1. TiW3P4 (space group Pm): r2SCAN meta-GGA B0 189 GPa
2. In₃BAs₄ (space group Cm): SevenNet-l3i5+D3(BJ) (machine-learned potential) B0 40 GPa
3. Sc₃IrCu₂Al₃ (space group P6̄2m): r2SCAN meta-GGA B0 113 GPa
4. LiErGe (space group P6̄2m): r2SCAN meta-GGA B0 66 GPa
5. BaSrGe (space group P4/nmm): r2SCAN meta-GGA B0 26 GPa
6. BaCrO₄ (space group P2₁/c): r2SCAN meta-GGA B0 54 GPa; vs experiment: BaCrO4 (Pnma): bulk modulus 53 GPa
7. AlGe₂As (space group I4̄2d): r2SCAN+rVV10 B0 68 GPa
8. MgHgZn₂S₄ (space group P3m1): PET-OMat-S (machine-learned potential) B0 59 GPa
9. Sr2AgAu4Ge3 (space group P-4m2): r2SCAN meta-GGA B0 80 GPa
10. alpha-NbO₂: BEEF-vdW B0 201 GPa; vs experiment: bulk modulus 234.55 GPa (tetragonal, 298 K, isothermal, Hill average from single-crystal constants, ultrasonic pulse)
11. AuSc5Se4 (space group I4/m): r2SCAN meta-GGA B0 83 GPa
12. Cs₂Ti₂NbTe₅ (space group P6̄m2): r2SCAN meta-GGA B0 41 GPa
13. Cu₂SiTeS₂ (space group Imm2): r2SCAN+rVV10 B0 79 GPa
14. AgZnVO4 (space group I-4): CHGNet 0.3.0 (machine-learned potential) B0 46 GPa
15. SnPbCd₂Br₄I₄ (space group P1̄): rVV10 (remark: doubtful: it relaxed to a cell whose proportions differ from the given one's by over 8%) B0 19 GPa
16. Mg₂Y₂Ag₃Au (space group I4mm): r2SCAN meta-GGA B0 70 GPa
17. Tl₂Au₂P₂Se₆ (space group C2/m): r2SCAN+rVV10 B0 30 GPa
18. BaLaZn2Ge2 (space group P-3m1): r2SCAN meta-GGA B0 59 GPa
19. TaMoC₂ (space group R3m): DFT (PBEsol) B0 347 GPa
20. Ba₃CaAg₄ (space group P4/mmm): r2SCAN meta-GGA B0 28 GPa
21. crocoite (PbCrO₄): HSEsol B0 45 GPa; vs experiment: bulk modulus 57 GPa (powder, 295 K, X-ray diffraction in a diamond cell)
22. YIr₄Ge₆ (space group I4̄2m): r2SCAN meta-GGA B0 168 GPa
23. Rb2CdGe (space group Cmcm): r2SCAN meta-GGA B0 15 GPa
24. AlZr₄Se₈ (space group F4̄3m): r2SCAN meta-GGA B0 61 GPa
25. CuMgVO4 (space group Cmcm): r2SCAN meta-GGA B0 130 GPa
26. H₃CdSI₃ (space group P1): PET-MAD-S 1.6+D3(BJ) (machine-learned potential) B0 11 GPa
27. TmV₆Sn₆ (space group P6/mmm): r2SCAN meta-GGA B0 130 GPa
28. Ba₂V(BO₃)₂ (space group C2/m): r2SCAN+U B0 95 GPa
29. Mo2FePt9 (space group P4/mmm), on the lattice of Cr2FePt9: DFT (PBEsol) (remark: doubtful) B0 318 GPa
30. NiVTe (space group P3̄m1): r2SCAN+rVV10 B0 49 GPa
31. LaWON₂ (space group P2₁/c): r2SCAN meta-GGA B0 227 GPa
32. Li₃RhF₆ (space group R3̄): r2SCAN meta-GGA B0 57 GPa